| crystal | space group | system | method | remark | result | lab value |
|---|---|---|---|---|---|---|
| lithium metagallate (LiGaO2) | P-4m2 | - | r2SCAN+rVV10 | - | calculated density 4.31 g/cc; signed distance to the hull of all other phases (positive above) 28 meV atom⁻¹; cohesion energy 4.81 eV per atom | LiGaO2 (orthorhombic, Pna21): density 4.175 g/cm³ |
| Li2CoGeS4 | Pc | - | r2SCAN | - | calculated density 2.86 g/cc; signed distance to the hull of all other phases (positive above) -8 meV atom⁻¹; cohesion energy 3.86 eV per atom | Li2CoGeS4 (orthorhombic): density 2.872 g/cm³ (calculated from lattice parameters) |
| NbSeBr | Imm2 | - | r2SCAN+rVV10 | - | heat of formation -1.10 eV per atom | - |
| NiHg | Pm-3m | - | r2SCAN | - | magnetic moment 0.00 μB/atom | - |
| YFe10Si2 | Immm | - | PBE | - | cell length a 4.732 Å; unit-cell edge length b 8.300 Å; lattice parameter c 8.346 Å | - |
| TlCl3 | C2/m | - | rev-vdW-DF2 | - | heat of formation -0.80 eV per atom | formation enthalpy -315.1 kJ/mol (monoclinic, 298 K) |
| α-AlF3 | R-3c | - | PBEsol | - | incompressibility 41 GPa | bulk modulus 53.06 GPa (powder, 295 K, diamond-anvil X-ray diffraction) |
| Tl3SbS3 | R3m | - | r2SCAN | - | magnetic moment 0.00 μB/atom | - |
| Sr2CdAs2 | Cmc21 | - | HSE06 | - | calculated min. direct gap 1.20 eV | - |
| CaFeO2 | P-4m2 | - | r2SCAN+rVV10 | - | highest hole effective mass in any crystal direction 2.26 m0; splitting between the top two valence bands at the VBM 0.74 eV; smallest vertical gap to the next band up among states near the conduction band edge 0.83 eV; smallest separation ΔE_min to the next band for near-edge hole states 0.06 eV | - |
| Sb2SSeTe | R3m | 2D sheet, 2 layers | HSE06 | doubtful | conduction band minimum below the vacuum level 5.64 eV | - |
| Cs4K2Pd3C6 | P31m | - | r2SCAN | - | magnetic moment 0.00 μB/atom | - |
| Zn2Ga | P-3m1 | - | r2SCAN | - | volume per atom 15.5 Å^3/atom | - |
| HoRu3C | Pm-3m | - | r2SCAN | 4f moments left out | magnetic moment 0.00 μB/atom | - |
| RbHClF | Ima2 | - | GW (G0W0 from r2SCAN) | - | calculated band-gap energy 8.62 eV | - |
| NiRu2Ga3 | P-3m1 | - | PBE | doubtful: it includes the strain energy of another functional's geometry | ΔH_mix relative to RuGa (Pm-3m) and NiGa (Pm-3m) -41.51 meV atom⁻¹ | - |